First-principles data

Formula & Space group & Case & Theory & Remark & Result & measured \\
\hline
orthorhombic intermetallic Ta$_4$Mo$_3$Rh & Pmmm, no. 47 & - & r²SCAN & - & Im ε$_{inter}$ at ħω = 0.5 eV 76; Im ε$_{inter}$ at ħω = 0.75 eV 48; Im ε$_{inter}$ at ħω = 1 eV 41; Im ε$_{inter}$ at ħω = 1.25 eV 41; Im ε$_{inter}$ at ħω = 1.5 eV 37; Im ε$_{inter}$ at ħω = 2 eV 35 & - \\
Al5AsP4 & Cmc21 & - & r2SCAN+rVV10 & - & V/N 20.9 Å³/atom & - \\
hexagonal intermetallic CaNi$_5$ & P6/mmm, no. 191 & - & r²SCAN & - & real part of the dielectric function at 633 nm -8.3; absorptive part ε$_2$ of the complex permittivity for 633 nm light 20 & - \\
monoclinic ordered Ba$_{0.5}$Sr$_{1.5}$SiO$_4$ & P2$_1$, no. 4 & - & r²SCAN & - & enthalpy of formation -3.29 eV atom⁻¹ & - \\
monoclinic BaMnB$_2$O$_5$ & P2$_1$/c, no. 14 & - & r2SCAN+U & - & C44 35.0 GPa; C55 30.9 GPa; C66 43.3 GPa; C15 6.6 GPa; C25 3.2 GPa; C35 21.0 GPa & - \\
Sc2S3 & R-3c & - & r²SCAN & - & mass density 2.92 g/cm^3; decomposition energy ΔE$_d$ (compound minus competing phases) 37 meV/atom; E$_{coh}$ 5.54 eV atom⁻¹ & Sc2S3 (Fddd): cohesive energy = 5.71 eV per atom (heats of formation); Sc2S3 (Sc2S3 type, orthorhombic, Fddd): density = 2.89 g/cm³ (298 K) \\
orthorhombic yttrium scandium gallium nitride YSc$_4$GaN$_6$ & Pmmm, no. 47 & - & PET-OMAD-S+D3(BJ) (machine-learned potential) & - & lowest optical-branch frequency at the BZ center (negative for an imaginary mode) 28.04 1/cm & - \\
tetragonal intermetallic OsPt$_4$ & I4/m, no. 87 & - & HSE06 & - & lowest optical-branch frequency at the BZ center (negative for an imaginary mode) 117.9 1/cm & - \\
tetragonal aluminum phosphide (AlP) & P4$_2$/mnm, no. 136 & - & r2SCAN+D3(BJ) & - & relative permittivity ε$_r$ (electronic contribution, averaged over directions) 7.101; long-wavelength index of refraction (isotropic average) 2.665; birefringence Δn (n$_e$ − n$_o$) -0.043 & AlP (F-43m): electronic permittivity = 7.56, refractive index = 2.97 (at the band gap energy) \\
triclinic bismuth molybdenum oxide BiMoO$_3$ & P-1, no. 2 & - & r2SCAN+rVV10 & the magnetic order is undecided & largest local moment 0.22 Bohr magnetons; magnetisation μ$_{0M}$ 0.00 T; modulus of the electron spin polarization P(E$_F$) 0.00 %; E(lowest non-FM order) − E(FM) 0.0 meV per magnetic atom & - \\
tetragonal uranium gold antimonide UAuSb$_2$ & P4/nmm, no. 129 & - & r²SCAN & - & net spin moment 0.66 μB per atom & saturation moment per atom = 0.2 μB (1.9 K, spontaneous magnetization) \\
trigonal intermetallic Mo$_3$AlNi$_2$ & P3m1, no. 156 & - & r²SCAN & - & V/N 13.9 Å³/atom & - \\
Zr5Rh6Zn & Immm & - & r²SCAN & - & V/N 17.0 Å³/atom & - \\
monoclinic Ag$_2$CdSiSSe$_3$ & Cm, no. 8 & (010) face, 8.2 Å thick layer & LDA & doubtful: it includes the strain energy of another functional's geometry & E$_{surf}$ 0.53 J/m2 & - \\
tetragonal zinc indium gallium selenide ZnInGaSe$_4$ & I-4, no. 82 & - & r2SCAN+rVV10 and r2SCAN & - & largest longitudinal component of the piezoelectric stress tensor in any direction 0.19 C/m²; maximum d$_{33}$ over all directions 2.8 pC/N; highest piezoelectric d constant for shear deformation 5.2 pC/N; magnitude of the piezoelectric charge constant under hydrostatic pressure 0.0 pC/N; maximum longitudinal g coefficient 31.2 mV m/N; largest electromechanical coupling k_t² 0.4 % & - \\
HfFe2Pd9 & P4/mmm & - & HSE12s & - & net spin moment 0.77 μB per atom & - \\